Simulation summary

Calculations on In4NPAs2 (space group P3m1) with r²SCAN yield a volume of 24.4 Å³/atom.
With HISS, we obtain for a 2D sheet of hexagonal TeAsCl (space group P6_3mc, hexagonal) (5L) (remark: doubtful) an electron work function of 8.11 eV.
Calculations on tetragonal ordered PbSe0.5Te0.5 (space group P4/nmm, tetragonal) ((001) biaxial strain, ε_∥ = +2.4%, ε_⊥ = 0) with GGA-PBEsol yield an average in-plane normal stress (+ tensile, − compressive) of 2.833 GPa.
Calculations on a neutral missing B atom in tetragonal MgRh2PdB (space group P4/mmm, tetragonal) (relative to the pure elements, supercell of 30 atoms) with HSE (remark: doubtful: it includes the strain energy of another functional's geometry) yield a defect formation energy of 1.95 eV.
With r2SCAN+rVV10, we obtain for recoil-free γ-ray resonance absorption by tin-119 in trigonal Sn2Sb2Se5 (space group P-3m1, trigonal) a Sn IS vs. CaSnO3 or SnO2 of 3.66 mm/s, a nuclear quadrupole splitting of Sn of 0.03 mm/s, a principal component of the electric field gradient at the tin site of -0.35 ×10²¹ V/m² and a Sn-site field-gradient asymmetry parameter of 0.00.
Calculations on tetragonal SnGe2SiS8 (space group P-4, tetragonal) with r²SCAN yield a median optical transition energy of 6.171 eV.
With PBEsol+DMFT, we obtain for substitutional Te on the P site in hexagonal MgNiP (space group P6_3/mmc, hexagonal) (substituted fraction x = 1/8) a largest long-lived d-shell local moment in the paramagnetic state of 0.081 μ_B and a largest instantaneous d-shell magnetic moment of 0.954 μ_B.
With r²SCAN, we obtain for monoclinic Ba3Be2O5 (space group P2_1/c, monoclinic) an average Bader volume per Ba atom of 24.7 Å^3, an average Bader volume per Be atom of 1.6 Å^3 and an average Bader volume per O atom of 17.7 Å^3.
With r²SCAN, we obtain for tetragonal CaAgZnGe2 (space group I-4m2, tetragonal) an average Bader charge of Ca of 1.43 e, an average Bader charge of Ag of -0.32 e, an average Bader charge of Zn of 0.21 e and an average Bader charge of Ge of -0.66 e.
Measurements on Ti5Si4 (P41212) find a Young's modulus of 241 GPa (polycrystal, nanoindentation at 50 mN). Calculations on orthorhombic Ti5Si4 (space group Pnma, orthorhombic) with r²SCAN yield a modulus of rigidity of 102 GPa and an elastic modulus of 249 GPa.
With r²SCAN, we obtain for SnGe7 (space group P-43m) (at 300 K) a percentage ratio of third-order to harmonic forces under classical thermal sampling of 15, a four-phonon scattering as a percentage of all scattering of heat-carrying phonons of 8 and a 100 × κ_C/(κ_P + κ_C) of 0.00.
Measurements on Bi4Te3 (R-3m) find a volume of 34.22 Å³/atom (diffraction). Calculations on pilsenite (Bi4Te3) with SevenNet-0 (machine-learned potential) yield a volume of 35.9 Å³/atom.
With r²SCAN, we obtain for orthorhombic InAl2B2N5 (space group Imm2, orthorhombic) a volume of 9.2 Å³/atom.
Calculations on ZrV6Ga6 (space group Immm) with r²SCAN yield a total magnetic moment per atom of 0.06 μ_B/atom.
Calculations on tetragonal HfNbSi (space group I4/mmm, tetragonal) with r²SCAN yield an absorptive part ε_2 of the interband dielectric function averaged from 800 to 2500 nm of 33.
Calculations on orthorhombic WTiSiGe3 (space group Amm2, orthorhombic) with PET-OMat-S (machine-learned potential) yield a compression modulus of 137 GPa.